The ionization potential is 6.11 eV for erbium, 6.25 eV for ytterbium, 6.19 eV for uranium and 7.83 eV for rhenium.